formula; symmetry; case; experiment; method; cell volume per atom [A^3/atom]
AlCTa3; #221; -; -; LAK; 16.0
NaAgO2; C2/m; -; -; DFT-r2SCAN; 12.9
TlICl; I4/mmm; -; -; r²SCAN+rVV10; 35.7
zincblende SZn; -; (001) biaxial strain, ε = +1.6%; unstrained SZn (F-43m): volume = 20.51 Å³/atom (diffraction); DFT-r2SCAN; 19.8
LiLuOF2; Cmcm; -; -; DFT-r2SCAN; 11.2
FeHO2; #157; -; FeHO2 (Cmc21): volume = 9.32 Å³/atom (diffraction); r²SCAN+U; 8.4
CrB-type NbB; Cmcm; -; volume = 11.39 Å³/atom (diffraction); DFT-r2SCAN; 11.4
Sr3Fe2O5I2; I4/mmm; -; -; r²SCAN+U; 19.1
GaInN3Sc; #107; -; -; DFT-r2SCAN; 11.3
BaCuGaLaO5; #9; -; -; DFT-r2SCAN; 14.5
arsenopyrite-type AsRuS; -; -; -; DFT-PBEsol; 15.9
Hg2MoP2S2; #164; -; -; r²SCAN+rVV10; 20.8
CsAu; Pm-3m; -1.2% biaxial strain in the (110) plane; unstrained CsAu (Pm-3m): volume = 38.60 Å³/atom (293 K, diffraction); DFT-PBEsol; 35.1
AlBAs2; P3m1; -; -; RPBE; 19.1
Ga2Sr; #191; -; -; PET-OMAD-S (machine-learned potential); 25.0
La3Ni2Zn6; #71; -; -; DFT-PBE; 20.4